Simulation summary

crystal, space group, case, expt., functional, result
KZnSb, "P-6m2, hexagonal", +3% biaxial strain in the (0001) plane, -, PBEsol, lattice constant a 4.622 Å; lattice constant c 5.261 Å; density 3.859 g/cm³; mean distance to the nearest neighbour 3.028 Å; shortest distance from Sb to its first shell of neighbours 2.669 Å; longest distance from Sb to its first shell of neighbours 2.669 Å
CaB6, Pm-3m, -, "a = 4.152 Å (CaB6 type, 300 K, X-ray diffraction), density 2.45 g/cm³", r2SCAN, lattice constant a 4.139 Å; density 2.457 g/cm³; mean distance to the nearest neighbour 1.867 Å
cubic aluminum phosphide, -, -, "a = 5.463 Å, density 2.42 g/cm³ (zincblende, 298 K)", PBEsol, lattice constant a 5.471 Å; density 2.350 g/cm³; mean distance to the nearest neighbour 2.369 Å; mean distance from Al to its 4 nearest neighbours 2.369 Å
In4PAsSb2, "Cm, monoclinic", "silicon dopant on an antimony site (Si(Sb)) (site 2 of 2), under +3% of biaxial strain in the (001) plane (on the ordered crystal's own axes), 25% Si", -, PBEsol, lattice constant a 15.15 Å; lattice constant b 4.552 Å; lattice constant c 7.260 Å; mean distance from the doped site to its 4 nearest neighbours 2.609 Å; change in volume per atom -3.211 %
β-cristobalite silica, "I-42d, tetragonal", at 4 GPa, "SiO2 (α) at ambient pressure: density 2.6 g/cm³; SiO2 (β-cristobalite, I-42d) at ambient pressure: a = 5.07, c = 7.17 Å", PBEsol, lattice constant a 4.639 Å; lattice constant c 7.295 Å; density 2.542 g/cm³; mean distance to the nearest neighbour 1.620 Å; shortest distance from Si to its first shell of neighbours 1.620 Å; longest distance from Si to its first shell of neighbours 1.620 Å
Ba3SrNb2O9, "P-3m1, trigonal", "tantalum dopant on a niobium site (Ta(Nb)), 1 in 4", -, PBE, lattice constant a 5.986 Å; lattice constant c 7.787 Å; mean distance from the doped site to its 3 nearest neighbours 1.916 Å; change in volume per atom -0.124 %
Cu, Fm-3m, -, "a = 3.61 Å (fcc, 298 K), density 8.95 g/cm³ (fcc, 293 K)", PBEsol, lattice constant a 3.568 Å; density 9.290 g/cm³; mean distance to the nearest neighbour 2.523 Å; mean distance from Cu to its 12 nearest neighbours 2.523 Å
Cu2BiSb, "P-6m2, hexagonal", -3% biaxial strain in the (0001) plane, -, PBE, lattice constant a 4.180 Å; lattice constant c 5.340 Å; density 9.407 g/cm³; mean distance to the nearest neighbour 2.653 Å; shortest distance from Sb to its first shell of neighbours 2.729 Å; longest distance from Sb to its first shell of neighbours 2.729 Å
TiWN, "P3m1, trigonal", "tantalum dopant on a tungsten site (Ta(W)), 1 in 9", -, PBEsol, lattice constant a 2.982 Å; lattice constant c 4.671 Å; mean distance from the doped site to its 3 nearest neighbours 2.120 Å; change in volume per atom 0.571 %
GaBPSb, "P3m1, trigonal", -, -, PBEsol, lattice constant a 3.742 Å; lattice constant c 6.267 Å; density 5.098 g/cm³; mean distance to the nearest neighbour 2.148 Å; shortest distance from Ga to its first shell of neighbours 2.329 Å; longest distance from Ga to its first shell of neighbours 2.329 Å
europium(II) fluoride, "Fm-3m, cubic", -, a = 5.796 Å (fluorite type), PBEsol, lattice constant a 5.750 Å
rock-salt indium monotelluride, -, at 6 GPa, "InTe (I4/mcm) at ambient pressure: density 6.29 g/cm³ (298 K); InTe (NaCl type, Fm-3m): a = 6.154 Å (metastable, retained from high pressure, X-ray powder diffraction)", PBEsol, lattice constant a 5.964 Å; density 7.590 g/cm³; mean distance to the nearest neighbour 2.982 Å; shortest distance from In to its first shell of neighbours 2.982 Å; longest distance from In to its first shell of neighbours 2.982 Å; change in volume -9.123 %
BiSbTe3, "P3m1, trigonal", +4.5% uniaxial strain along [11-20], -, r2SCAN+D3(BJ), lattice constant a 4.351 Å; lattice constant c 30.49 Å; density 6.928 g/cm³; mean distance to the nearest neighbour 3.060 Å; shortest distance from Sb to its first shell of neighbours 3.001 Å; longest distance from Sb to its first shell of neighbours 3.198 Å
In4As3Sb, I-42m, -, -, PBEsol, lattice constant a 6.201 Å; lattice constant c 12.38 Å; density 5.620 g/cm³; mean distance to the nearest neighbour 2.661 Å
rhodium silicide, "P2_1/c, monoclinic", -, "a = 4.588, b = 4.568, c = 5.535 Å (on the paper's own axes); RhSi (B20, P213): density 8.5 g/cm³ (X-ray density)", PBE, lattice constant a 4.623 Å; lattice constant b 4.607 Å; lattice constant c 5.636 Å; density 8.003 g/cm³; mean distance to the nearest neighbour 2.426 Å; β of the conventional cell 115.1 °
HfSiC2, P3m1, +3% biaxial strain in the (0001) plane, -, PBE, lattice constant a 3.414 Å; lattice constant c 16.44 Å; density 6.923 g/cm³; mean distance to the nearest neighbour 2.010 Å; shortest distance from Si to its first shell of neighbours 1.887 Å; longest distance from Si to its first shell of neighbours 2.062 Å
AlBN2, "R3m, rhombohedral", -, -, PBEsol, lattice constant a 2.847 Å; lattice constant c 14.01 Å; density 3.333 g/cm³; mean distance to the nearest neighbour 1.642 Å; shortest distance from Al to its first shell of neighbours 1.805 Å; longest distance from Al to its first shell of neighbours 1.881 Å
BaSrF4, R-3m, "Ca substituting for Sr, 1 in 4", -, PBE, lattice constant a 4.273 Å; lattice constant c 20.84 Å; mean distance from the doped site to its 8 nearest neighbours 2.500 Å; change in volume per atom -1.957 %
Hf2SSe3, "P3m1, trigonal", +1% biaxial strain in the (0001) plane, -, PBE+D3(BJ), lattice constant a 3.723 Å; lattice constant c 11.95 Å; density 7.244 g/cm³; mean distance to the nearest neighbour 2.630 Å; shortest distance from S to its first shell of neighbours 2.548 Å; longest distance from S to its first shell of neighbours 2.548 Å
orthorhombic silicon disulfide, -, +2.4% uniaxial strain along [100], "SiS2 (Ibam): a = 5.564 Å (structure determination, on the paper's own axes); unstrained SiS2 (orthorhombic, Ibam): density 2.02 g/cm³", PBE+D3(BJ), lattice constant a 5.514 Å; lattice constant b 9.336 Å; lattice constant c 5.528 Å; density 2.152 g/cm³; mean distance to the nearest neighbour 2.142 Å; shortest distance from S to its first shell of neighbours 2.142 Å
alpha-lanthanum dicarbide, -, -, "a = 3.94, c = 6.572 Å (body-centred tetragonal)", PBEsol, lattice constant a 3.889 Å; lattice constant c 6.530 Å
bcc rubidium, -, at 3 GPa, "Rb (bc cubic, Im-3m) at ambient pressure: density 1.53 g/cm³ (293 K); Rb (bcc, Im-3m) at ambient pressure: a = 5.705 Å (293 K)", PBEsol, lattice constant a 4.791 Å; density 2.581 g/cm³; mean distance to the nearest neighbour 4.149 Å; shortest distance from Rb to its first shell of neighbours 4.149 Å; longest distance from Rb to its first shell of neighbours 4.149 Å; change in volume -36.18 %
AlBNP, "P3m1, trigonal", -0.5% uniaxial strain along [11-20], -, PBEsol, lattice constant a 3.153 Å; lattice constant c 5.307 Å; density 3.017 g/cm³; mean distance to the nearest neighbour 1.764 Å; shortest distance from B to its first shell of neighbours 1.593 Å; longest distance from B to its first shell of neighbours 1.593 Å
GaAs, -, "(110) film, about 10 Å thick", -, PBE, lattice constant a 4.079 Å; lattice constant b 5.768 Å; mean distance to the nearest neighbour 2.477 Å; height between the outermost atoms 8.579 Å
rock-salt lead telluride, -, at 2 GPa, "PbTe (NaCl type (B1), Fm-3m) at ambient pressure: a = 6.44 Å; PbTe (rock-salt, Fm-3m) at ambient pressure: density 8.24 g/cm³", PBEsol, lattice constant a 6.356 Å; density 8.661 g/cm³; mean distance to the nearest neighbour 3.178 Å; shortest distance from Pb to its first shell of neighbours 3.178 Å; longest distance from Pb to its first shell of neighbours 3.178 Å; change in volume -3.978 %
BeGeAs2, "R3m, rhombohedral", -, -, PBEsol, lattice constant a 3.828 Å; lattice constant c 18.66 Å; density 4.872 g/cm³; mean distance to the nearest neighbour 2.298 Å; shortest distance between two atoms 2.249 Å
zinc-blende ZnS, -, -, "a = 5.41 Å (cubic, 300 K), density 4.088 g/cm³ (cubic, single crystal, 298 K)", PBEsol, lattice constant a 5.361 Å; density 4.201 g/cm³; mean distance to the nearest neighbour 2.321 Å
Sb4S3Se3, "Pm, monoclinic", -, -, PBE+D3(BJ), lattice constant a 11.13 Å; lattice constant b 3.917 Å; lattice constant c 11.50 Å
3R-copper gallium oxide, -, +2.4% biaxial strain in the (0001) plane, "unstrained CuGaO2 (R-3m): density 6.034 g/cm³ (X-ray); unstrained CuGaO2 (delafossite, R-3m): a = 2.98, c = 17.1 Å", PBEsol, lattice constant a 3.045 Å; lattice constant c 16.97 Å; density 6.043 g/cm³; mean distance to the nearest neighbour 1.885 Å; shortest distance from Ga to its first shell of neighbours 2.016 Å; longest distance from Ga to its first shell of neighbours 2.016 Å
cubic barium fluoride, -, -, "a = 6.2 Å (fluorite type), density 4.886 g/cm³ (fluorite, 298 K, X-ray density)", PBEsol, lattice constant a 6.131 Å; density 5.054 g/cm³; mean distance to the nearest neighbour 2.655 Å
rock-salt TaC, Fm-3m, -, "a = 4.46 Å (fcc), density 14.48 g/cm³ (fcc)", PBEsol, lattice constant a 4.443 Å; density 14.61 g/cm³; mean distance to the nearest neighbour 2.222 Å; mean distance from Ta to its 6 nearest neighbours 2.222 Å
α-zirconium, -, -, "a = 3.231, c = 5.148 Å, density 6.5 g/cm³ (α, hcp, 298 K)", PBEsol, lattice constant a 3.184 Å; lattice constant c 5.118 Å; density 6.744 g/cm³; mean distance to the nearest neighbour 3.151 Å; shortest distance from Zr to its first shell of neighbours 3.151 Å; longest distance from Zr to its first shell of neighbours 3.184 Å